Y3Sb2S in P-3m1, (11-20) surface, 12.5 Å film by LDA => calculated band gap 0.0 eV
Rb₁₂O₅F₂ in No. 12 by HSE06 => calculated band gap 2.1 eV
Cs₂FeF₆ in No. 164, no spin by r²SCAN => calculated band gap 0.0 eV
B1 sodium fluoride, -0.8% biaxial strain in the (001) plane by GW (G0W0@LDA) => calculated band gap 11.2 eV [measured: unstrained NaF (Fm-3m): band gap 11.0 eV]
Cu₂SiS₃ in No. 44, -2.25% biaxial strain in the (010) plane, other dimensions held by HSE06 => calculated band gap 1.3 eV [measured: unstrained Cu2SiS3 (phase not stated): band gap 2.56 eV]
Al₆As₅Sb in No. 21, at 1 GPa by B3LYP => calculated band gap 2.4 eV
MnGaO3 in P63/mmc, on the lattice of NiGaO3 by PBEsol+DMFT => calculated band gap 0.8 eV
LaSeS in No. 8 by evGW@r²SCAN => calculated band gap 3.0 eV
CsBrF₂ in No. 58, +1% biaxial strain in the (010) plane by WC => calculated band gap 3.4 eV
FeAl₂Si in No. 194 by HSE06 => calculated band gap 0.0 eV
Mg₃PdAu₅Zn₃ in No. 44, +1.5% uniaxial strain along [100], other dimensions held by r²SCAN => calculated band gap 0.0 eV
Pb₃Sn₂S₂Se₃ in No. 160, -1.5% biaxial strain in the (11-20) plane, other dimensions held by HISS+SOC => calculated band gap 0.0 eV
Ca₈Ni₁₅SiO₂₄(O₂)₈ in No. 8 by r²SCAN+U => calculated band gap 0.0 eV
ZrIrPdAl in No. 216 by HSE06 => calculated band gap 0.0 eV
BaMg₂N₂ in No. 139 by r²SCAN => calculated band gap 1.8 eV
Rb₂LiSb in No. 63 by HSE06 => calculated band gap 1.3 eV
KNa₂CrH₆ in No. 14 by HSE06 => calculated band gap 4.1 eV
Zn₂SbTi₃O₈ in No. 166 by GAM => calculated band gap 0.0 eV
RuCu₄Ag₄ in No. 139 by HISS => calculated band gap 0.0 eV
hemimorphite (Zn₄Si₂O₇(OH)₂·H₂O) by HSEsol => calculated band gap 5.2 eV
L10 PtMn, +2.25% biaxial strain in the (110) plane by HSEsol => calculated band gap 0.0 eV [measured: unstrained PtMn (P4/mmm): band gap 0 eV (metallic, no gap)]
Ba2AuAgAs2 in Amm2 by HSE06 => calculated band gap 0.0 eV
LaTlI in No. 164, 2D sheet, 1 layer by rVV10 => calculated band gap 0.5 eV
CH₇F₅N₆O₂S in No. 2 by r²SCAN+rVV10 => calculated band gap 3.9 eV